Calculated properties

Co2TaSi2 in I4/mmm by PET-OMat-S (machine-learned potential) (remark: without LO-TO splitting) -> highest phonon wavenumber at q = 0 (without LO–TO splitting) 542 cm^-1
Pnma Pt2Ge3(100) on R-3m Tl2O(0001) by r2SCAN+rVV10 -> shortest interatomic distance across the interface 2.82 Å, interface dipole potential step ΔV 0.80 eV
AuInS in P21/c, S on In's site, in the growth that favours it most by r2SCAN with HSE06 band edges -> formation energy in the -3 charge state with the Fermi level at the valence band maximum 6.59 eV
CaSc2O4 in Fd-3m, F on O's site, in the growth that favours it most by r2SCAN with HSE06 band edges (remark: further charges may be stable) -> formation energy in the +1 charge state with the Fermi level at the valence band maximum -4.05 eV
AgP15 in P-1, S on P's site, site 2i at 0.37 0.55 0.63 by r2SCAN+rVV10 with HSE06 band edges (remark: further charges may be stable) -> PL band width W(300 K) for hole capture by the -1 state 0.27 eV
In3Ga2Sn3 in P-1 by r²SCAN -> ρλ product along the least favorable axis 15.5 ×10⁻¹⁶ Ω m²
rhombohedral In2Mg3Se6 in R3 by r2SCAN and r2SCAN+rVV10 -> refractive index n_⊥ for polarisation normal to c 2.310, index of refraction for c-polarized light 2.302
cubic Pd6Mg2B in Fm-3m by LDA -> density of electronic states g(E) within roughly 0.4 eV on either side of the Fermi level 0.429 states/eV per atom
trigonal GaLaTeO6 in P-31c, T = 600 K by r²SCAN -> lattice thermal conductivity along the a axis 3.9 W/(m K), b-axis lattice thermal conductivity 3.9 W/(m K), phonon thermal conductivity parallel to c 3.0 W/(m K)
MgNiGe2O6 in C2/c by r2SCAN+U -> bulk-to-shear modulus ratio 1.95, speed of longitudinal sound waves 6.85 km s⁻¹, transverse wave speed c_T 3.78 km s⁻¹, average sound speed v_avg 4.21 km s⁻¹, T_D 567 K, κ_ph,min 1.6 W/(m K)
trigonal CoV2Hf in P3m1 by r²SCAN -> maximum magnetic moment on an individual atom 1.37 Bohr magnetons, spontaneous magnetization 0.00 T, magnitude of the spin polarization at the Fermi level 0.00 %, lowest energy among non-FM spin configurations, referenced to FM -6 meV per magnetic atom
monoclinic TiCl3 in C2/c by r2SCAN+U+rVV10 -> volume per atom 24.1 Å³/atom [lab value: volume = 23.45 Å³/atom (diffraction)]